crystal & space group & expt. & functional & result \\
\hline
CrB$_2$ (chromium diboride) & No. 166 & CrB2 (P6/mmm): shear modulus 175 GPa (single crystal, 300 K, rectangular parallelepiped resonance), Young's modulus 540 GPa & r2SCAN & shear modulus μ 251 GPa; Young modulus 580 GPa \\
Au$_4$Cu$_3$In & No. 139 & - & r2SCAN & shear modulus μ 21.5 GPa; Young modulus 61.3 GPa; Poisson's coefficient ν 0.43; D$_{calc}$ 14.4 g/cm^3; incompressibility K 141 GPa; universal anisotropic index 6.6 \\
P$_2$Ta$_2$V$_3$ & No. 12 & - & r2SCAN & shear modulus μ 98.5 GPa; Young modulus 258 GPa; Poisson's coefficient ν 0.31; D$_{calc}$ 9.80 g/cm^3; incompressibility K 228 GPa; universal anisotropic index 1.1 \\
C$_{12}$H$_{22}$ClNO$_4$ & No. 4 & - & r2SCAN+rVV10 & shear modulus μ 6.7 GPa; Young modulus 17.6 GPa; Poisson's coefficient ν 0.30; D$_{calc}$ 1.44 g/cm^3; incompressibility K 14.7 GPa; universal anisotropic index 0.59 \\